Computed values

formula; space group; case; method; remark; result; lab value
cobalt ditelluride; -; isolated sheet, untwisted bilayer, Te over a subsurface Te site of the other layer; rev-vdW-DF2; -; electronic density of states near the Fermi level (within about 0.2 eV) 0.575 states/eV per atom; -
HfTaCN; P4/mmm; -; DFT (PBE); -; "electronic density of states near the Fermi level (within about 0.2 eV) 0.314 states/eV per atom; mean carrier speed at the Fermi energy 9.117 10⁵ m/s"; -
nickeline (nickel monoarsenide); P6₃/mmc; -; DFT (r2SCAN); -; "electronic density of states near the Fermi level (within about 0.2 eV) 0.470 states/eV per atom; mean carrier speed at the Fermi energy 6.488 10⁵ m/s"; -
CdNi₃N; Pm-3m; -; DFT (PBEsol); -; "electronic density of states near the Fermi level (within about 0.2 eV) 0.643 states/eV per atom; directionally averaged bare plasma frequency 3.378 eV; ρ0λ averaged over transport directions 13.96 10⁻¹⁶ Ω m²"; -
AuGa2; Fm-3m; on the lattice of PtGa2; RPBE; -; "electronic density of states near the Fermi level (within about 0.2 eV) 0.301 states/eV per atom; mean carrier speed at the Fermi energy 11.23 10⁵ m/s; VRH shear modulus G 16.65 GPa; Hill-averaged Young's modulus 47.47 GPa; C11 118.9 GPa; C12 99.07 GPa"; -
CaF2-type platinum dialuminide; -; -; DFT (r2SCAN); -; "electronic density of states near the Fermi level (within about 0.2 eV) 0.370 states/eV per atom; mean carrier speed at the Fermi energy 10.49 10⁵ m/s"; -
ZrVC; R3m; -; revPBE; -; "electronic density of states near the Fermi level (within about 0.2 eV) 0.825 states/eV per atom; mean carrier speed at the Fermi energy 3.071 10⁵ m/s"; -
iridium; -; under 7.5 GPa; DFT (PBE); -; "electronic density of states near the Fermi level (within about 0.2 eV) 0.926 states/eV per atom; mean carrier speed at the Fermi energy 7.802 10⁵ m/s; directionally averaged bare plasma frequency 10.57 eV; ρ0λ averaged over transport directions 3.702 10⁻¹⁶ Ω m²"; Ir (Fm-3m): product of resistivity and mean free path = 3.8 10⁻¹⁶ Ω m² (film, 295 K, by Fuchs' model, Fuchs-Sondheimer fit of resistivity against thickness)
Hf2TiC3; P-3m1; -; vdW-DF-cx; -; electronic density of states near the Fermi level (within about 0.2 eV) 0.146 states/eV per atom; -
rock-salt lanthanum monotelluride; -; -; DFT (r2SCAN); -; "electronic density of states near the Fermi level (within about 0.2 eV) 0.694 states/eV per atom; mean carrier speed at the Fermi energy 6.479 10⁵ m/s"; -
Mo₂Nb; P-3m1; (10-10)-oriented surface, t_film = 13.1 Å; AM05; doubtful: the cells may differ in a second way, such as a distortion that only some of them made, so their differences needn't come from the stated change; electronic density of states near the Fermi level (within about 0.2 eV) 0.899 states/eV per atom; -
Ta₂PtS₄Se₂; -; isolated sheet; DFT (PBE); -; electronic density of states near the Fermi level (within about 0.2 eV) 0.160 states/eV per atom; -